Within HSE, CrSe2 in P-3m1 is found to have a calculated band gap Eg of 0.00 eV. Measurements on CrSe2 (1H (trigonal prismatic) monolayer, P63/mmc) find a band gap of 0.75 eV (monolayer, film, nanostructure, scanning tunneling spectroscopy).
Pt2Zn in C2/m was studied in r²SCAN, where its g(EF) equals 0.52 per eV per atom.
Pb2O3 in P21/c (T = 600 K) was studied in r²SCAN, where its median free path ℓ of the phonons that carry heat equals 7.5 nm, its median group velocity vg of the heat carriers equals 1.6 km/s and its median heat-carrier lifetime equals 4.4 ps.
The (100) surface of Pt5AlP in P4/mmm (ending in Pt3P over Pt2Al) was studied in r²SCAN, where its workfunction equals 5.36 eV.
InB4NAs4 in R3m was studied in r²SCAN (remark: without LO-TO splitting), where its highest phonon wavenumber at q = 0 (without LO–TO splitting) equals 945 cm-1.
Within r²SCAN, Cs2CaV2O7 in P21/c is found to have a distance to the convex hull of 0.0 meV per atom, a cohesive energy Ec of 5.47 eV atom⁻¹ and a mass per unit volume of 3.90 g/cm3.
the cubic beryllium sulfide (110)/orthorhombic cadmium diphosphide (010) interface was studied in r2SCAN+rVV10 with HSE06 band edges, where its valence-band offset (BeS minus CdP2) equals -2.23 eV and its conduction-band offset (BeS minus CdP2) equals -0.27 eV.
La4RuRh in P21/c was studied in r²SCAN, where its E_form equals -0.45 eV atom⁻¹.
Within r2SCAN with HSE06 band edges, a Pt-on-Zn antisite defect (Pt_Zn) in Ba3ZnPtO6 in R-3c is found to have an unpaired electron count at charge +2 of 0.00, an unpaired electron count at charge +1 of 1, an unpaired electron count at charge 0 of 0.00 and an unpaired electron count at charge -2 of 0.00.
Within r²SCAN, Mn4Rh3Pt in R-3m (remark: metallic, and in good metals electrons carry most of the heat) is found to have a bulk modulus divided by modulus of rigidity of 2.14, a longitudinal sound velocity of 5.20 km/s, a vt of 2.79 km/s, a Debye sound velocity vD of 3.12 km/s, a Debye temperature (ΘD) of 382 K and a κ_min of 1.0 W m⁻¹ K⁻¹.
Within r²SCAN, Y2IrCu3Ga4 in P-4m2 is found to have a g(EF) of 0.46 per eV per atom.
Within r2SCAN+rVV10, lanthanum(001) deposited on lanthanum oxide (0001) (remark: this method failed a lab check: a work of adhesion's change between two substrates) is found to have a separation work of 1.30 J/m², a work of adhesion Wad (at most 2γ_metal) of 1.30 J/m² and a contact angle θ of 56 °.
La2PtCu in Pmc21 was studied in r²SCAN, where its C_abs/V of a small sphere in water (400–700 nm) equals 21 μm²/μm³ and its C_abs/V of a small sphere in water (700–1350 nm) equals 5.6 μm²/μm³.
Within MS0, rocksalt TiC is found to have a cell volume per atom of 10.2 Å³/atom. In the lab, it shows a volume of 10.13 Å³/atom (diffraction).
Sc6AgIn5 in Cmmm was studied in r²SCAN, where its mean Bader charge on scandium atoms equals 1.32 e, its mean Bader charge on silver atoms equals -1.35 e and its mean Bader charge on indium atoms equals -1.31 e.
Within rev-vdW-DF2, a sheet of Pb2Bi2S5 (bilayer, 0° twist, S over deeper-lying S) is found to have a bilayer binding energy of 0.286 J/m².
VGa in P21/m was studied in r²SCAN (remark: The state that began with all its spins parallel has lost its moments, and lies 120 meV per spin above this order in r2SCAN, which is far less than parallel spins do in the model. So its spins don't follow the model, and none of these values can be relied on), where its AFM ordering temperature (TN) equals 1950 K, its T_ord (mean field) equals 2600 K, its Weiss constant θ equals -1880 K, its bandwidth of the spin-wave dispersion equals 781 meV, its maximum magnon velocity v_max equals 230 km/s and its slowest spin-wave velocity vsw equals 170 km/s.
CuAsSe4 in C2/m ([100], [010] shear strain component = +1.8%) was studied in PBEsol+DMFT, where its largest persistent d-electron local moment in the paramagnet equals 0.014 μ_B, its maximum instantaneous local moment of a d shell equals 0.475 μ_B and its mass enhancement m*/m equals 1.004.
zircon-type LuPO4 in I41/amd was studied in r²SCAN, where its bulk modulus divided by modulus of rigidity equals 2.15, its longitudinal sound velocity equals 6.36 km/s, its vt equals 3.41 km/s, its Debye sound velocity vD equals 3.80 km/s, its Debye temperature (ΘD) equals 502 K and its κ_min equals 1.4 W m⁻¹ K⁻¹. Measurements on it find a longitudinal speed of sound of 6.396 km/s (single crystal, Hill average of earlier measured single-crystal elastic constants), a transverse speed of sound of 3.351 km/s (single crystal, Hill average of earlier measured single-crystal elastic constants), a mean speed of sound of 3.748 km/s (single crystal, Hill average of earlier measured single-crystal elastic constants) and a Debye temperature of 495.1 K (single crystal, from elastic constants).
Within r²SCAN, CaNi2P4 in Fddd is found to have a C_abs/V of a small sphere in water (400–700 nm) of 14 μm²/μm³ and a C_abs/V of a small sphere in water (700–1350 nm) of 7.8 μm²/μm³.
CuCNTe in P63mc was studied in PBEsol+D3, where its elastic constant C33 equals 157.1 GPa, its elastic constant C44 equals 5.41 GPa, its Poisson's ratio (Hill) equals 0.390, its longitudinal sound velocity vl (polycrystalline) equals 3.928 km/s, its S-wave velocity of the polycrystalline material equals 1.669 km/s and its Debye temperature from elastic wave velocities equals 197.8 K.
Ta2AlC MAX phase in P63/mmc was studied in SCAN, where its elastic constant C33 equals 342 GPa, its elastic constant C44 equals 160 GPa and its elastic constant C66 equals 113 GPa.
Within HSE, Ga2SiSe in I-42d is found to have a calculated band gap Eg of 1.75 eV.
Within r²SCAN, Ca4Ag3Au2 in P-3m1 is found to have a visible light transmission (VLT) through a 10 nm film of 40 %, a width of the photon-energy range with hyperbolic dispersion of 0.00 eV and a mean interband ε″ (800–2500 nm) of 39.